{"compound": "monoclinic Ag2TiGaO4", "space_group": "C2/m", "method": "PBEsol+DMFT", "electronic heat capacity coefficient γ [mJ/(mol K²)]": 10.752}
{"compound": "tetragonal Cu2Co2PtNi", "space_group": "P4/mmm", "method": "PBEsol+DMFT", "electronic heat capacity coefficient γ [mJ/(mol K²)]": 131.58}
{"compound": "monoclinic Sr2WTiO6", "space_group": "C2/m", "system": "-0.8% uniaxial strain along [100]", "method": "PBEsol+DMFT", "electronic heat capacity coefficient γ [mJ/(mol K²)]": 8.28}
{"compound": "tetragonal TiRhIr2Al8", "space_group": "P4/mmm", "method": "PBEsol+DMFT", "electronic heat capacity coefficient γ [mJ/(mol K²)]": 13.40}
{"compound": "orthorhombic CuPSe", "space_group": "Pmn21", "method": "PBEsol+DMFT", "electronic heat capacity coefficient γ [mJ/(mol K²)]": 2.475}
{"compound": "monoclinic Co3PdNi4", "space_group": "C2/m", "system": "at 2.5 GPa", "method": "PBEsol+DMFT", "electronic heat capacity coefficient γ [mJ/(mol K²)]": 172.80}
{"compound": "tetragonal RhNi3", "space_group": "I4/mmm", "system": "(100)-oriented surface, 3.5 Å film", "method": "PBEsol+DMFT", "electronic heat capacity coefficient γ [mJ/(mol K²)]": 86.92}
{"compound": "trigonal CoAu2AgIn", "space_group": "P3m1", "system": "(11-20)-oriented surface, 4.3 Å film", "method": "PBEsol+DMFT", "electronic heat capacity coefficient γ [mJ/(mol K²)]": 18.890}
{"compound": "cubic PdAuSn", "space_group": "F-43m", "system": "on the lattice of AgAuSn", "method": "PBEsol+DMFT", "electronic heat capacity coefficient γ [mJ/(mol K²)]": 3.390}
{"compound": "hexagonal TiCoGe", "space_group": "P-62m", "system": "+2.4% biaxial strain in the (0001) plane", "method": "PBEsol+DMFT", "electronic heat capacity coefficient γ [mJ/(mol K²)]": 9.837}
{"compound": "L12 VPd3", "method": "PBEsol+DMFT", "electronic heat capacity coefficient γ [mJ/(mol K²)]": 73.52}
{"compound": "cubic iron monoaluminide (FeAl)", "space_group": "Pm-3m", "system": "+1% uniaxial strain along [110]", "method": "PBEsol+DMFT", "electronic heat capacity coefficient γ [mJ/(mol K²)]": 11.694}
{"compound": "Pt7Ni2", "space_group": "P-31m", "system": "+0.8% biaxial strain in the (11-20) plane", "method": "PBEsol+DMFT", "electronic heat capacity coefficient γ [mJ/(mol K²)]": 62.325}
{"compound": "tetragonal LaNi2P2", "space_group": "I4/mmm", "method": "PBEsol+DMFT", "electronic heat capacity coefficient γ [mJ/(mol K²)]": 4.845, "measured": "Sommerfeld coefficient 7.4 mJ/(mol K²) (at low temperatures, from the heat capacity, on a polycrystal)"}
{"compound": "tetragonal ZrPdHg2", "space_group": "P4/mmm", "method": "PBEsol+DMFT", "electronic heat capacity coefficient γ [mJ/(mol K²)]": 8.500}
{"compound": "trigonal ordered Zr0.5Ti0.5C", "space_group": "P-3m1", "method": "PBEsol+DMFT", "electronic heat capacity coefficient γ [mJ/(mol K²)]": 0.676}
{"compound": "lacunar spinel Nb4GaS8", "method": "PBEsol+DMFT", "electronic heat capacity coefficient γ [mJ/(mol K²)]": 17.47}
{"compound": "LaNiAs2", "space_group": "P4/nmm", "system": "(100) surface, 4.0 Å film", "method": "PBEsol+DMFT", "electronic heat capacity coefficient γ [mJ/(mol K²)]": 4.408}
{"compound": "tetragonal Ta3Ni2", "space_group": "I4/mmm", "method": "PBEsol+DMFT", "electronic heat capacity coefficient γ [mJ/(mol K²)]": 9.215}
{"compound": "tetragonal SrCoZnP", "space_group": "P4/nmm", "method": "PBEsol+DMFT", "electronic heat capacity coefficient γ [mJ/(mol K²)]": 9.924}
{"compound": "Nb5Te2", "space_group": "I4/mmm", "method": "PBEsol+DMFT", "electronic heat capacity coefficient γ [mJ/(mol K²)]": 16.030}
{"compound": "rhombohedral TiCoGe2Si2", "space_group": "R3m", "method": "PBEsol+DMFT", "electronic heat capacity coefficient γ [mJ/(mol K²)]": 5.652}
{"compound": "orthorhombic Fe6In2SnPb3", "space_group": "Imm2", "system": "at 9 GPa", "method": "PBEsol+DMFT", "remark": "not the ground state", "electronic heat capacity coefficient γ [mJ/(mol K²)]": 424.0}
{"compound": "hexagonal Sc2FeCo3", "space_group": "P63/mmc", "method": "PBEsol+DMFT", "electronic heat capacity coefficient γ [mJ/(mol K²)]": 33.594}
{"compound": "rhombohedral Co4Ga3Sn", "space_group": "R-3m", "method": "PBEsol+DMFT", "electronic heat capacity coefficient γ [mJ/(mol K²)]": 43.608}
{"compound": "TiAlN2", "space_group": "P3m1", "method": "PBEsol+DMFT", "electronic heat capacity coefficient γ [mJ/(mol K²)]": 9.124}
{"compound": "orthorhombic CaMg2Co", "space_group": "Cmcm", "system": "on the lattice of CaMg2Ir", "method": "PBEsol+DMFT", "electronic heat capacity coefficient γ [mJ/(mol K²)]": 11.264}
{"compound": "tetragonal La2Co3RuGe4", "space_group": "P-4m2", "method": "PBEsol+DMFT", "electronic heat capacity coefficient γ [mJ/(mol K²)]": 41.35}
{"compound": "cubic MoRu", "space_group": "Pm-3m", "method": "PBEsol+DMFT", "electronic heat capacity coefficient γ [mJ/(mol K²)]": 16.250}
{"compound": "TiCo2Ga", "space_group": "Fm-3m", "method": "PBEsol+DMFT", "electronic heat capacity coefficient γ [mJ/(mol K²)]": 20.272}
{"compound": "cubic HoMn2", "space_group": "Fd-3m", "method": "PBEsol+DMFT", "electronic heat capacity coefficient γ [mJ/(mol K²)]": 27.375}
{"compound": "orthorhombic Co5Pd3", "space_group": "Pmm2", "method": "PBEsol+DMFT", "electronic heat capacity coefficient γ [mJ/(mol K²)]": 210.88}